First-principles data

Crystal	Space group	System	Method	Remark	Result	experiment
Fe3Ru intermetallic	#59	-	r2SCAN + SOC	-	μ_orb of Ru (spins ∥ b) 0.004 μ_B	-
Th2Ni17-type Y2Ni17	-	-	r²SCAN	-	maximum on-site magnetic moment 0.66 μ_B; saturation magnetic polarisation Js 0.45 T; spin polarization ratio at the Fermi energy (absolute value) 67 %; E(lowest non-FM order) − E(FM) 23 meV per magnetic atom	saturation moment per atom 0.242 μB (magnetic measurement)
LaCuO3	Ama2	-	r²SCAN	-	stiffness matrix element C44 59.6 GPa; stiffness matrix element C55 37.0 GPa; stiffness matrix element C66 58.1 GPa	-
pyrochlore lutetium stannate	-	-	PBEsol	-	mean atomic volume 12 Å³/atom	-
V5WMo4	P4/mmm	-	r²SCAN	-	real dielectric function ε1(633 nm) -0.60; imaginary relative permittivity (2nk) at 633 nm 27	-
B1 Cl5 Na2	#8	-	HSE06	-	calculated band gap 5.5 eV	-
CoNi2 intermetallic	#71	-	r²SCAN	-	bulk modulus K 223 GPa	-
orthorhombic holmium orthocobaltite	-	-	r2SCAN+rVV10	-	unit cell dimension a 5.399 Å; unit-cell edge length b 7.300 Å; c 5.071 Å	a = 5.416, b = 7.375, c = 5.144 Å (diffraction, on the paper's own axes)
Zr5Sn2C3	R-3m	-	HSE06	-	mean atomic volume 17 Å³/atom	-
ScPdZn intermetallic	#63	-	r²SCAN	-	ħω_ph at 50% of cumulative ρ(77 K) 12 meV	-
Zr6CuAl intermetallic	#139	-	r²SCAN	-	shortest Zr–Al bond length 2.92 Å; shortest Zr–Cu bond length 2.92 Å; shortest Zr–Zr distance 3.18 Å	-
potassium copper niobium sulfide KCu2NbS4	#40	-	r²SCAN	-	stiffness matrix element C11 41.7 GPa; stiffness matrix element C12 12.8 GPa; stiffness matrix element C13 10.0 GPa; stiffness matrix element C22 33.3 GPa; stiffness matrix element C23 11.0 GPa; stiffness matrix element C33 91.5 GPa	-
yttrium monoaluminate (YAlO3)	#63	-	r²SCAN	has imaginary modes	electronic contribution to the dielectric constant 3.31; optical refractive index 1.82; Δn 0.006; optical reflectivity at photon energies below Eg 0.084; electronic contribution to the polarizability 6.64 Å³ per formula unit; ωLO,max 943 cm^-1	YAlO3 (Pnma): refractive index 1.95 (298 K, Ce-activated), size of the birefringence 0.017 (single crystal, at 589 nm); YAlO3 (orthorhombic distorted perovskite (Pbnm), Pnma): electronic permittivity 3.677 (single crystal, along a, 300 K, spectroscopic ellipsometry)
Am1 B2 F10 H1	#11	-	r2SCAN shifted to the HSE06 gap	-	photon energy hν at the 1 per micron onset of direct absorption 3.50 eV; calculated E_onset − Eg 0.00 eV; photon energy hν at the 10 per micron onset of direct absorption 3.77 eV; direct absorption coefficient at 589 nm 0.00 per μm; ideal solar cell efficiency for a 0.5 μm thick absorber with direct absorption only 1.0 %	-
Sc3ZrIr3 intermetallic	#148	spin-unpolarized	r²SCAN	-	mean atomic volume 17 Å³/atom	-
ordered Ba0.5Sr0.5As3	#8	-	HSE06 + SOC	-	S (undoped, third-best conducting axis, 300 K) 16 uV/K; S (undoped, third-best conducting axis, 600 K) -142 uV/K; S (undoped, third-best conducting axis, 900 K) -176 uV/K	-
Sr6N3Cl2F	P-3m1	-	r²SCAN	-	energy above hull (E_hull) 3 meV/atom; cohesive energy (E_coh) 4.19 eV per atom; mass density 4.22 g/cm³	-
HfZr2Ag	P4/mmm	-	PBEsol	-	electrical resistivity at 300 K 33 micro-ohm cm	-
ordered Al0.5Ga0.5Te	#129	biaxially strained by -1.5% in the (001) plane	PET-OMat-S (machine-learned potential)	-	E(ε) − E(0) 2.611 meV/atom; mean in-plane stress (negative in compression) -1.089 GPa	-
strontium aluminum gallium selenide SrAlGaSe4	#40	-	SOGGA11	-	formation energy from the elements -1.1 eV per atom	-
BaMgAlSn2 intermetallic	#119	119Sn Mössbauer spectrum	r²SCAN	-	Sn Mössbauer shift δ (w.r.t. CaSnO3 or SnO2) 2.10 mm/s; tin quadrupole splitting Δ 1.61 mm/s; principal component of the electric field gradient at the tin site -18.1 ×10²¹ V/m²; EFG asymmetry parameter η at the Sn site 0.68	-
CoAu2Cu3Sn6 intermetallic	#156	-	MACE-MPA-0 (machine-learned potential)	-	formation energy from the elements -0.1 eV per atom	-
Ag3 S2 Se2 Sn1	#5	-	r2SCAN+rVV10	-	mean Ag Bader volume 22.2 Å3; mean Sn Bader volume 20.3 Å3; mean Se Bader volume 30.3 Å3; mean S Bader volume 26.2 Å3	-
Ba2NpRuO6	Fm-3m	-	r2SCAN+U	-	real dielectric function ε1(633 nm) 2.7; imaginary relative permittivity (2nk) at 633 nm 0.32	-